| Formula | Space group | Case | Method | Remark | Formation energy [eV per atom] | measured |
|---|---|---|---|---|---|---|
| Se8 Ta3 W1 | Cm | - | PET-OMAD-S (machine-learned potential) | doubtful: it includes the strain energy of another functional's geometry | -0.8 | - |
| Bi1 Co1 Ta3 | P2_1/m | - | PBEsol | - | 0.1 | - |
| Ag2 In3 Ni1 Y3 | P-62m | - | r2SCAN | - | -0.5 | - |
| Hf1 Mn1 W1 | Imma | - | r2SCAN | - | -0.1 | - |
| S3 Si1 Zn1 | R-3 | - | r2SCAN+D3(BJ)-ATM | - | -0.7 | - |
| Sn2 Te6 Ti1 | R-3 | R3 ordering, 33% unlike pairs | r2SCAN+D3(BJ) | - | -0.3 | - |
| Pb1 Pt2 Si1 Ti2 | R3m | - | revTPSS | - | -0.6 | - |
| Co2 Ni2 Pt1 | C2/m | - | r2SCAN | - | -0.1 | - |
| Ba4 Bi5 Sn2 | I4/mmm | - | r2SCAN | - | -0.7 | - |
| ZrAl2 | P6222 | - | r2SCAN+SOC | - | -0.1 | ZrAl2 (C14 Laves, MgZn2 type (hP12), P63/mmc): formation enthalpy = -168.9 kJ/mol (298 K, solution calorimetry in liquid Al) |
| Al1 B6 K2 Si1 | R3m | - | r2SCAN | - | 0.1 | - |
| La1 O6 V3 | C2/m | - | r2SCAN+U | - | -2.8 | - |
| BaSrO2 | R-3m | - | r2SCAN | - | -2.8 | - |
| F5 Mg4 N1 | C2/m | - | r2SCAN | - | -3.0 | - |
| Cu1 La1 Mn1 O2 P2 Th1 | P4/nmm | - | r2SCAN | - | -2.2 | - |
| Ir2 Si2 U1 | I4/mmm | - | PBEsol | - | -0.8 | - |